Computed values

With DFT (PBEsol), we obtain for Mg$_2$ZnO$_3$ (I4/mmm) an atomic volume of 9.5 A^3/atom.
Calculations on a random alloy of Pb0.233Sc0.767S (Cm) with r2SCAN+rVV10 (remark: The cell didn't keep the structure that is given, since its atoms moved up to 2.8 Å from their sites, the atoms of one kind of site moved 0.88 Å together and it was strained by 17%, so its values are those of a distorted form) yield an atomic volume of 21.7 A^3/atom.
Calculations on Ca2NbPt4Ge3 (P-4m2) with r2SCAN meta-GGA yield a principal EFG component V$_{zz}$ at the Ca site of -0.86 ×10²¹ V/m², an EFG asymmetry parameter η at the Ca site of 0.01, a magnitude of the Ca quadrupole coupling constant of 0.845 MHz, a highest Ca NQR frequency of 0.181 MHz and an EFG asymmetry parameter η at the Nb site of 0.00.
With r2SCAN+U, we obtain for ScV$_2$O$_6$ (Cm) a N$_v$ at 300 K of 9.7e+20 cm⁻³, an energy separation to the next valence band of the same spin of 2.30 eV and an energy distance to the opposite-spin VBM of 2.15 eV.
With r2SCAN meta-GGA, we obtain for titanite-type CaAlTaO$_5$ an elastic modulus c$_{46}$ of 15.7 GPa.
With r2SCAN+SOC, we obtain for holes in C2H8Li2N10O3 (P-1) (remark: The holes are so heavy that they may hop rather than move in bands, which the calculation assumes) a thermoelectric power (TEP) at 300 K with doping of 1e+18 per cubic centimetre of 734 μV/K, a thermoelectric power (TEP) at 300 K with doping of 1e+19 per cubic centimetre of 536 μV/K, a thermoelectric power (TEP) at 300 K with doping of 1e+20 per cubic centimetre of 336 μV/K and a thermoelectric power (TEP) at 300 K with doping of 1e+21 per cubic centimetre of 123 μV/K.
In the lab, CaMgSiO4 (Pnma) shows a = 11.105, b = 6.381, c = 4.821 Å (diffraction, on the paper's own axes). Calculations on monticellite (CaMgSiO4) (Pnma) with r2SCAN+D3 yield a lattice parameter a of 11.031 Å, a lattice constant b of 6.342 Å and a cell parameter along the c axis of 4.799 Å.
With r2SCAN meta-GGA, we obtain for TlP$_5$ (Pmc2$_1$) a n(Tl 6s) per atom summed over filled states of 1.9, a centroid of the occupied Tl 6s PDOS (E$_{VBM}$ = 0) of -4.38 eV, a n(Tl 6p) per atom summed over filled states of 1.1, a centroid of the occupied Tl 6p PDOS (E$_{VBM}$ = 0) of -3.11 eV, a n(P 3p) per atom summed over filled states of 3.3 and a centroid of the occupied P 3p PDOS (E$_{VBM}$ = 0) of -3.72 eV.
Calculations on Ga replacing Ge in Ca$_3$Ge$_4$ (P6$_3$/m) (Wyck. 6h, x/a = 0.37, y/b = 0.06, z/c = 0.25) with r2SCAN with HSE06 band edges yield a zero-phonon line (ZPL) for electron capture at q = 0 of 0.37 eV, a Franck–Condon relaxation energy on electron trapping by the 0 charge state of 0.08 eV, an E$_{em}$ (radiative e⁻ capture, initial charge 0) of 0.29 eV and a spectral width of the emission at T = 300 K (e⁻ capture, initial q = 0) of 0.15 eV.
Calculations on shandite-type Rh$_3$Pb$_2$Se$_2$ with r2SCAN meta-GGA yield an E$_{form}$ of -0.39 eV per atom.
Calculations on TaMo4 (I4/mmm) with r2SCAN meta-GGA yield a shear modulus of 122 GPa and an elastic modulus of 316 GPa.
Measurements on RuAs2 (Pnnm) find a band gap of 0.8 eV (powder, 300 K, optical reflectance). With QSGW, we obtain for marcasite-type RuAs2 (Pnnm) (on the r2SCAN structure) a calculated band-gap energy of 0.90 eV.
Calculations on ZnIn$_2$GeO$_6$ (R3) with r2SCAN shifted to the HSE06 gap yield a RI at 589 nm (polarization ⊥ c) of 2.04 and a n$_c$(589 nm) of 1.99.
With r2SCAN meta-GGA, we obtain for Zr$_2$RuGe$_2$ (C2/m) a Drude plasma frequency of 2.58 eV, a root-mean-square Fermi velocity of 3.61 ×10⁵ m/s, a ρ$_0$ × λ of 28.2 ×10⁻¹⁶ Ω m², a minimum plasma energy ħω_p of 2.36 eV, a maximum plasma frequency of 2.84 eV and a best-axis ρλ of 26.0 ×10⁻¹⁶ Ω m².
Calculations on amorphous Al–Mg–B–Si–O–N (25.7 at.% Al, 7.2 at.% Mg, 5.9 at.% B, 3.4 at.% Si, 50.9 at.% O and 6.9 at.% N) with r2SCAN+rVV10 (remark: a learned potential made the glass) yield an optical relative permittivity ε$_{opt}$ of 2.85 and a static dielectric constant of 7.83.
With r2SCAN meta-GGA, we obtain for the 99Ru Mössbauer parameters of Sc$_6$RuZn$_5$ (Cmmm) a Ru isomer shift relative to Ru metal of 0.07 mm/s and a quadrupole coupling eQV_zz at the Ru site of -0.02 mm/s.
With r2SCAN+rVV10 with HSE06 band edges, we obtain for S vacancy in RhSF (P3m1) (in the growth that favours it most) (remark: further charges may be stable) a formation energy at the VBM for charge state 0 of 2.71 eV, a formation energy at the VBM for charge state -1 of 3.74 eV and a formation energy at the VBM for charge state -2 of 5.36 eV.
With r2SCAN+U, we obtain for BiMnInO$_6$ (P$\bar{3}$1c) (calculated at 600 K) a percentage ratio of third-order to harmonic forces under classical thermal sampling of 20, a percentage contribution of four-phonon processes to the scattering of heat-carrying phonons of 7 and a percentage of lattice thermal conductivity from wave-like tunnelling of 8.
Calculations on a (100)-oriented LiZrSe$_2$ surface (I4$_1$/amd) with DFT (PBEsol) yield a surface formation energy of 0.50 J m⁻².
With r2SCAN meta-GGA, we obtain for Ca$_2$Rh$_2$Sn$_3$ (C2/m) an elastic modulus c$_{11}$ of 109 GPa, an elastic modulus c$_{12}$ of 49.4 GPa, an elastic modulus c$_{13}$ of 45.3 GPa, an elastic modulus c$_{22}$ of 155 GPa, an elastic modulus c$_{23}$ of 73.6 GPa and an elastic modulus c$_{33}$ of 142 GPa.
Calculations on Lu$_2$MoO$_6$ (C2/c) with r2SCAN meta-GGA yield a bulk modulus B of 138 GPa.
Calculations on LaPdGaAl$_2$ (Imm2) with r2SCAN meta-GGA yield a CIE L* of 79, a colour parameter a* of 2, a CIE b* of 5 and a C*$_{ab}$ of 5.
Calculations on Zr2CP (P4/mmm) with DFT-LDA yield an average DOS within approximately ±0.4 eV of the Fermi level of 0.333 states/eV per atom.
With r2SCAN+rVV10, we obtain for the (100) surface of TeO2 (P41212) (remark: perhaps lowered by a distortion) a surface formation energy of 0.54 J m⁻².